First-principles data

compound, symmetry, case, functional, remark, result, experiment
Cs4LuSc3O8, P1, -, GW (G0W0@r²SCAN), -, theoretical E_g 5.73 eV, -
PbCrO3, R3c, -, r²SCAN+U+rVV10, -, ρ_calc 8.94 g/cm^3; energy relative to competing phases 82 meV/atom; DOS at the Fermi level 0.25 per eV per atom, -
bcc Ca, -, -, PBEsol, -, mean atomic volume 40.4 A^3/atom, Ca (Fm-3m): volume = 43.34 Å³/atom (diffraction)
Ca3Pt2AuAs3, P-6m2, -, PBEsol, -, mean atomic volume 21.2 A^3/atom, -
αII-VO(PO4), -, -, Boltzmann equation in r²SCAN+rVV10, -, "isotropic average of the lattice thermal conductivity tensor at room temperature (Boltzmann transport, r2SCAN meta-GGA) 10.29 W/m-K", -
Li4Br3Cl, Pm-3m, -, PBEsol, -, arithmetic mean of the Voigt and Reuss shear moduli 19.93 GPa; isotropic Young's modulus in the Voigt–Reuss–Hill (VRH) scheme 49.01 GPa; highest Gamma-point phonon wavenumber of the calculated cell 240.1 cm^-1; LiCl–LiBr mixing energy (Fm-3m endmembers as reference) 10.91 meV/atom; Poisson's ratio (Voigt–Reuss–Hill average) 0.229; v_L (polycrystal) 4.137 km s⁻¹, -
Ti2CGe, P6_3/mmc, in the Ti2CS lattice, PBE, doubtful, density of electronic states g(E) within roughly 0.2 eV on either side of the Fermi level 0.599 states/eV per atom, -
GaAl2N3, I4/mmm, +2% uniaxial strain along [100], HSE06@PBE, -, theoretical E_g 3.83 eV, "GaAl2N3 (alloy, P63mc): band gap = 4.87 eV (film, optical transmittance and reflectance)"
Pd2As3P, R-3, -, r²SCAN, -, formation energy -0.34 eV/atom, -
PbF4, R3m, -, r²SCAN, -, magnetization M 0.00 μB per atom, -
TaWCo6, P-6m2, -, PBEsol, -, lowest ω_opt(Γ) (< 0 if imaginary) 109.2 cm^-1; phonon-induced electrical resistivity parallel to the basal plane at room temperature 17.85 μΩ cm; phonon-limited resistivity along the c axis at room temperature 10.99 μΩ cm; electron-phonon coupling constant λ 0.212; electron mean free path λ (300 K) 8.422 nm, -
WMoO6, Pmc2_1, "2D sheet, 3L", rVV10, -, energy of cleavage 0.48 J/m2, -
beta-Sn, -, -, r²SCAN, -, density of electronic states g(E) within roughly 0.2 eV on either side of the Fermi level 0.429 states/eV per atom; average Fermi velocity 13.61 10⁵ m/s; free-carrier plasma energy averaged over all directions 9.164 eV; free-carrier plasma energy in the ab plane 9.405 eV; intraband plasma frequency ω_p (E ∥ c) 8.661 eV; orientationally averaged ρλ figure of merit 8.570 10⁻¹⁶ Ω m², -
Ba3In2MoO9, P-3m1, -, HSE06, -, theoretical E_g 3.01 eV, -
tetragonal BaNi2P4, -, -, PBE, -, magnetization M 0.00 μB per atom, -
Sc4Ge2C, I4/mmm, -, HSE06 with spin-orbit coupling, -, SOC-included electronic gap at the HSE06 level 0.00 eV, -
PtZn3Ga, P2_13, -, "the learned potential PET-MAD, at its own relaxed structure and not DFT's", -, "MLIP-relaxed volume 14.88 A^3/atom; formation energy (MLIP relaxation, no DFT) -0.291 eV/atom; ΔE_hull from MLFF-only structural relaxation 97 meV/atom", -
NaAu(IO3)4, C2, -, HSE06, -, theoretical E_g 3.75 eV, NaAu(IO3)4 (P1): band gap = 2.6 eV
rocksalt TiC, Fm-3m, -, PBEsol, -, bulk modulus B 269 GPa, bulk modulus = 240 GPa
Mg2CoNi3, P6_3/mmc, spin polarization neglected, r²SCAN, -, mean atomic volume 12.7 A^3/atom, -
Li3In2, R-3m, -, PBEsol with the coupling to phonons, -, Sommerfeld coefficient 3.25 mJ/(mol K²), -
LaYb3Pd4, Im-3m, -, r²SCAN, -, formation energy -0.81 eV/atom, -
Na15U2P3, R-3m, -, r²SCAN, -, ρ_calc 2.13 g/cm^3; energy relative to competing phases 64 meV/atom; E_coh per atom 2.16 eV/atom; DOS at the Fermi level 0.54 per eV per atom, -
Li2MgS2, P4_2/mcm, -, r²SCAN, -, theoretical E_g 4.34 eV, -
1T-TiS2, -, with +3% equibiaxial strain applied parallel to (0001), PBE+D3(BJ), -, unit-cell edge length a 3.458 angstrom; lattice constant c 5.448 angstrom, "unstrained TiS2 (CdI2 type, P-3m1): a = 3.41 Å"
K2HgCl2F2, I4/mmm, -, HSE06, -, "theoretical smallest direct band-gap energy E_g,dir 4.58 eV", -
ThSiS, I4/mmm, -, r²SCAN, -, ρ_calc 7.37 g/cm^3; energy relative to competing phases -30 meV/atom; E_coh per atom 6.02 eV/atom; DOS at the Fermi level 0.16 per eV per atom, "ThSiS (tetragonal, P4/nmm): density = 7.37 g/cm³ (powder, experimental density)"
K2CuAuCl6, C2/m, -, HSEsol, -, "theoretical smallest direct band-gap energy E_g,dir 1.52 eV; theoretical band gap in the presence of spin-orbit coupling 1.56 eV; ρ_calc 3.35 g/cm^3; energy relative to competing phases 50 meV/atom", -
ZrTaSiGe, Pmmm, -, PBE, -, ρ_calc 8.797 g/cm^3; mean nearest-neighbour distance 2.672 angstrom; unit-cell edge length a 3.781 angstrom; lattice parameter b 4.887 angstrom; lattice constant c 7.619 angstrom; average distance from the Zr site to its 4 nearest neighbors 2.708 angstrom, -
WSi2P4, P6_3/mmc, -, r²SCAN+rVV10, -, mean atomic volume 18.6 A^3/atom, -
Ga2Al2N3As, P3m1, "Mg_Al (next to 4 N), substitution level 1/8", PBE, -, unit-cell edge length a 3.351 angstrom; lattice constant c 11.40 angstrom; average nearest-neighbor distance at the 4-coordinate dopant site 2.110 angstrom; change in average atomic volume 0.459 %, -
NdRe6Si2, I4/mmm, -, "PBEsol, harmonic", -, "lowest non-acoustic phonon frequency at Γ using the PBEsol functional (negative values denote imaginary modes) 105 cm^-1; highest Γ-point phonon frequency without LO-TO splitting (PBEsol) 424 cm^-1; lowest cell-doubling zone-boundary phonon frequency from PBEsol (imaginary frequencies given as negative) 45 cm^-1; GGA-PBEsol frequency of the leading phonon instability (negative, 0 if absent) 0 cm^-1; maximum phonon frequency (PBEsol) 430 cm^-1; ⟨ω_ph⟩ from PBEsol 189 cm^-1", -